Task: estimate the HSE06 result for Zr2InN (space group P63/mmc) (-0.75% biaxial strain in the (0001) plane).
Answer: mean atomic volume 17.2 Å³/atom

Q: What does r2SCAN give for spinel Ni2CoO4 (space group Fd-3m, No. 227)?
A: The mean atomic volume is 9.6 Å³/atom.

Q: What does HSE06 give for Mg3Au2Cu (space group Cmmm, No. 65)?
A: The mean atomic volume is 17.1 Å³/atom.

Task: estimate the r2SCAN result for Tm6Ni2Si (space group Immm, No. 71).
Answer: mean atomic volume 22.7 Å³/atom

Task: estimate the BEEF-vdW result for 1T-stannic selenide.
Answer: mean atomic volume 29.7 Å³/atom
Experimentally, it has a volume of 25.74 Å³/atom (diffraction).

Task: estimate the rev-vdW-DF2 result for Ba2Cu2O3 (space group C2/m, No. 12).
Answer: mean atomic volume 21.0 Å³/atom

Task: estimate the vdW-DF-cx result for 3R-tantalum disulphide (space group R3m, No. 160).
Answer: mean atomic volume 19.0 Å³/atom
When TaS2 (Fmm2) is measured, the volume is 35.06 Å³/atom (diffraction).

Q: What does PET-MAD-S 1.6 (machine-learned potential) give for BiInF6 (space group R-3) (remark: doubtful: it relaxed to a cell whose proportions differ from the given one's by over 8%)?
A: The mean atomic volume is 16.3 Å³/atom.

Task: estimate the AM05 result for CaIn2GeO6 (space group R-3, No. 148).
Answer: mean atomic volume 13.6 Å³/atom

Q: What does PET-OMat-S (machine-learned potential) give for In2Ga2NAs3 (space group R3m, No. 160)?
A: The mean atomic volume is 23.6 Å³/atom.

Task: estimate the HSE06 result for Ca2HfTiO6 (space group I4/m) (+1.6% uniaxial strain along [100]).
Answer: mean atomic volume 12.1 Å³/atom

Task: estimate the PET-OMat-S (machine-learned potential) result for RuNiAl (space group P3m1, No. 156).
Answer: mean atomic volume 13.3 Å³/atom

Q: What does PBEsol give for LiYbSe2 (space group R-3m, No. 166)?
A: The mean atomic volume is 21.5 Å³/atom.

Task: estimate the PET-MAD-S 1.6 (machine-learned potential) result for WRu3AlGa (space group I4/mmm).
Answer: mean atomic volume 13.9 Å³/atom

Q: What does r2SCANh give for Cs9In5Si7O26 (space group P1)?
A: The mean atomic volume is 16.9 Å³/atom.

Q: What does mBEEF give for CaAuAs (space group P-6m2, No. 187)?
A: The mean atomic volume is 22.8 Å³/atom.

Q: What does r2SCAN+rVV10 give for C6H14CuN4O12 (space group P-1, No. 2)?
A: The mean atomic volume is 8.6 Å³/atom.
In experiments on C6H14CuN4O12 (P-1), the volume is 9.05 Å³/atom (148 K, diffraction).

Task: estimate the r2SCAN+rVV10 result for monoclinic LaBiOS2.
Answer: mean atomic volume 22.9 Å³/atom

Q: What does GFN1-xTB (tight binding) give for Pd8Ag (space group I4/mmm, No. 139) (biaxially strained by +3.6% in the (001) plane)?
A: The mean atomic volume is 16.3 Å³/atom.

Task: estimate the PET-MAD-S 1.6 (machine-learned potential) result for Zr4CN3 (space group R-3m) (at 3 GPa).
Answer: mean atomic volume 12.2 Å³/atom

Task: estimate the r2SCAN+D4 result for SiS (silicon(II) sulfide) (space group Cmc2_1, No. 36).
Answer: mean atomic volume 22.3 Å³/atom

Task: estimate the PBEsol+SOC result for WGaCl6 (space group F-43m).
Answer: mean atomic volume 26.7 Å³/atom

Q: What does r2SCAN give for ErFe3N4 (space group Cmc2_1, No. 36)?
A: The mean atomic volume is 12.1 Å³/atom.

Q: What does PET-OMat-S (machine-learned potential) give for Si4C3Ge (space group Pm, No. 6)?
A: The mean atomic volume is 12.7 Å³/atom.